First-principles data

Crystal & Symmetry & Case & Functional & Remark & Result & measured \\
\hline
Zr2Fe3Ge & P63/mmc & (10-10) surface, ending in 2 Ge over 2 Fe & DFT-r2SCAN & - & work function 4.92 eV & - \\
YMgAu & P-62m & (11-21) surface & DFT-r2SCAN & - & adsorption energy of whole CH4 in r2SCAN -0.16 eV & - \\
4H-silicon carbide & - & magnesium dopant on a silicon site complexed with a phosphorus dopant on a carbon site & DFT-r2SCAN & - & transition level above valence band (+2/+1) -0.23 eV; transition level above valence band (+1/0) 0.16 eV; transition level above valence band (0/-1) 0.58 eV & - \\
Chevrel-phase Mo$_{3}$Se$_{4}$ & - & - & r²SCAN+rVV10 & - & volume 21.4 Å³/atom & volume 21.06 Å³/atom (diffraction) \\
V$_{5}$Ni & Cmmm, orthorhombic & on the lattice of V5Pt & DFT-HSE06 & - & lowest optical phonon at the zone centre (negative if imaginary) 111.2 cm⁻¹ & - \\
RaDyAgTe3 & Cmcm & - & r²SCAN+rVV10 & 4f levels left out & energy above hull 0.0 meV/atom; density 7.38 g/cm³; formation energy with spin-orbit coupling -1.444 eV/atom & - \\
LiF(100) [Fm$\bar{3}$m] on top of InGaN$_{2}$(100) [Pmc2$_{1}$] [wurtzite (11-20)] & - & - & r²SCAN+rVV10 with HSE06 band edges & - & valence offset (film less substrate) -4.06 eV; conduction offset (film less substrate) 6.19 eV & - \\
RbAgIrF6 & No. 5 & - & DFT-r2SCAN & - & effective density of valence states at 300 K 2e+21 per cm³; distance to the next valence band of its spin 0.05 eV; distance to the valence top of the other spin 0.22 eV & - \\
Sc$_{3}$HfRu$_{4}$ & R$\bar{3}$m, rhombohedral & - & DFT-r2SCAN & - & field gradient Vzz (Hf) 0.61 ×10²¹ V/m²; field gradient's asymmetry (Hf) 0.00; quadrupole coupling size (Hf) 49.4 MHz; highest NQR line (Hf) 10.6 MHz & - \\
orthorhombic silver gallium sulfide & - & cobalt dopant on a gallium site & r²SCAN with HSE06 band edges & - & zero phonon line (electron capture at charge 0) 1.42 eV; relaxation energy (electron capture at charge 0) 0.16 eV; emission peak if radiative (electron capture at charge 0) 1.26 eV; emission width at 300 K (electron capture at charge 0) 0.21 eV & - \\
BaGaAlSe$_{4}$ & P4/nbm, tetragonal & - & r²SCAN+rVV10 & - & rms displacement at 298 K (Se, c) 0.102 Å; rms displacement at 298 K (Se, perpendicular to c) 0.114 Å & - \\
Rb$_{4}$NaLu$_{3}$Ta$_{2}$O$_{12}$ & P2$_{1}$2$_{1}$2, orthorhombic & - & HSE06, on the structure from r²SCANh & - & electronic permittivity in HSE06 3.11 & - \\
K$_{4}$ZrTe$_{4}$ & P4$_{2}$/nmc, tetragonal & - & r²SCAN+rVV10 & - & energy above hull 0.0 meV/atom; cohesive energy 3.41 eV/atom; density 3.38 g/cm³; formation energy with spin-orbit coupling -1.212 eV/atom & - \\
Rb3KW2S8 & P-3m1 & - & r²SCAN+rVV10 & - & band centre from the valence band top (filled shells, S 3p) -1.71 eV & - \\
Ba2Ag2F7 & C2/m & - & r²SCAN with spin–orbit coupling & - & spin magnetisation 0.06 T & - \\
Ba$_{3}$Sn$_{2}$O$_{7}$ & Cmmm, orthorhombic & - & r²SCAN+D3(BJ) & doubtful: it includes the strain energy of another functional's geometry & formation energy -2.54 eV/atom & - \\